DFT results

Q: What does r2SCAN+U give for CaPuO4 in R-3m?
A: The net spin moment is 0.00 Bohr magnetons per atom.

Task: estimate the hybrid DFT (HSE06) result for In substituting for Ga next to N substituting for O (In_Ga–N_O) in beta-gallium oxide in C2/m (remark: In_Ga–N_O(+5) can rearrange into a lower defect; the host may rearrange around In_Ga–N_O(+5); In_Ga–N_O(+5) may not be converged).
Answer: spin magnetic moment in the +5 charge state 0 μ_B

Q: What does PET-OMat-S (machine-learned potential) give for L12 NbRh3 (+1.5% isotropic strain within the (110) plane)?
A: The min. optical phonon freq. at Γ (imag. as negative) is 123.7 cm-1.

Q: What does hybrid DFT (HSE06) give for Cu2MnSiSe4 in I-42m (+1.6% biaxial strain in (001), no Poisson relaxation)?
A: The min. optical phonon freq. at Γ (imag. as negative) is 60.49 cm-1.

Q: What does r2SCAN+rVV10 with HSE06 band edges give for MgO (100) on a TiNiSn (100) substrate?
A: The valence band discontinuity ΔE_v (positive if higher in MgO) is -2.76 eV and the conduction band discontinuity ΔE_c (positive if higher in MgO) is 3.33 eV.

Q: What does DFT (r2SCAN) give for YMg4Ni in Pmma?
A: The interstitial electron count per f.u. is 0.24.

Task: estimate the Stillinger-Weber (force field) result for CdZn4Se4Te in R3m (at a pressure of 1 GPa) (remark: without LO-TO splitting).
Answer: maximum zone-center phonon frequency (no LO-TO splitting) 331 cm-1

Task: estimate the HSEsol result for chromium diarsenide in C2/m (uniaxial strain ε = +4.5% along [001]).
Answer: E(ε) − E(0) 24.88 meV per atom and longitudinal stress in uniaxial tension (+) or compression (−) 12.23 GPa

Q: What does DFT (r2SCAN) give for Pd7Cd in Fm-3m?
A: The lattice parameter a is 7.891 Å, the density is 11.59 g/cm^3, the mean distance to the closest neighbouring atom is 2.790 Å, the min. Cd–1NN distance is 2.790 Å and the largest Cd–ligand distance in the first coordination shell is 2.790 Å.

Task: estimate the DFT (r2SCAN) result for MnPt2Zn in I4/mmm.
Answer: Mn 3d orbital occupancy per atom 5.5, DOS-weighted average of E − E_F over occupied Mn 3d states -3.34 eV, Pt 5d orbital occupancy per atom 9.2, DOS-weighted average of E − E_F over occupied Pt 5d states -3.66 eV, Zn 3d orbital occupancy per atom 10 and DOS-weighted average of E − E_F over occupied Zn 3d states -7.55 eV

Q: What does r2SCAN+U give for Co3Mn(PO4)4 in Pm?
A: The B/G is 1.21, the longitudinal wave speed c_L is 5.88 km s⁻¹, the sound velocity v_T (shear mode) is 3.69 km s⁻¹, the average acoustic velocity is 4.06 km s⁻¹, the characteristic Debye temperature Θ is 541 K and the amorphous limit of the lattice thermal conductivity is 1.5 W/(m K).

Task: estimate the DFT (r2SCAN) result for Sr4Hf3TiO12 in P-1.
Answer: elastic stiffness constant C45 0.2 GPa, elastic stiffness constant C46 -1.5 GPa and elastic stiffness constant C56 -0.1 GPa

Q: What does DFT (r2SCAN) give for Pd5Te in C2/m?
A: The electric field gradient V_zz at Te is 3.61 ×10²¹ V/m² and the quadrupole asymmetry parameter for tellurium is 0.55.

Q: What does DFT (r2SCAN) give for Ca4FeN4 in Ibca?
A: The electron effective mass along b is 3.5 m0, the m_e*[100] is 6.9 m0 and the effective mass of electrons along the crystallographic c axis is 18 m0.

Q: What does DFT (r2SCAN) give for Zr12ZnAl3 in Im-3m?
A: The volume per atom is 20.8 Å^3/atom.

Task: estimate the r2SCAN with HSE06 band edges result for a vacant Ta site (Va_Ta) in double perovskite Sr2NdTaO6 (remark: 4f levels left out).
Answer: (+2/+3) CTL above the VBM 1.32 eV, (+2/+3) CTL below the CBM 3.95 eV, (-1/0) CTL above the VBM 1.68 eV, (-1/0) CTL below the CBM 3.60 eV, (-3/-1) CTL above the VBM 2.04 eV and (-3/-1) CTL below the CBM 3.23 eV

Q: What does DFT (r2SCAN) give for ZnWO4 in P2/c (+2.4% uniaxial strain along [001]) (remark: without LO-TO splitting)?
A: The maximum zone-center phonon frequency (no LO-TO splitting) is 900 cm-1.
Experimentally, unstrained ZnWO4 (P2/c) has a highest zone-centre phonon of 906 cm⁻¹ (Raman spectroscopy).

Task: estimate the DFT (r2SCAN) result for C15 TaCo2 in Fd-3m.
Answer: bulk modulus K 228 GPa

Q: What does r2SCAN+U+rVV10 give for alpha-VTeO4 (temperature: 600 K)?
A: The median free path ℓ of the phonons that carry heat is 13 nm, the v_median of heat-carrying phonons is 2.4 km s⁻¹ and the τ_median of heat-conducting phonons is 5.0 ps.

Task: estimate the hybrid DFT (HSE06) result for Sr4PtO6 in R-3c.
Answer: optical permittivity ε_opt 4.02, n 2.00, refractive index anisotropy (Δn) 0.055, electronic zero-frequency reflectivity R(0) 0.112 and α_el 19.6 Å³ per formula unit

Q: What does DFT (r2SCAN) give for Sn2S3Se in P-3m1 (remark: doubtful: it includes the strain energy of another functional's geometry)?
A: The formation enthalpy is -0.49 eV atom⁻¹.

Task: estimate the vdW-DF-cx result for CsMgZnBO3Br2 in R3.
Answer: effective mass of electrons 0.45 m0

Q: What does r2SCAN+U give for Ni3NbO6 in R-3?
A: The volume per atom is 10.2 Å^3/atom.

Task: estimate the PET-MAD-S 1.6 (machine-learned potential) result for a (11-20)-oriented surface of Ti2CuAl4 in R3m (t_film = 4.2 Å) (remark: doubtful: the cells may differ in a second way, such as a distortion that only some of them made, so their differences needn't come from the stated change).
Answer: surface energy per unit area 1.45 J/m²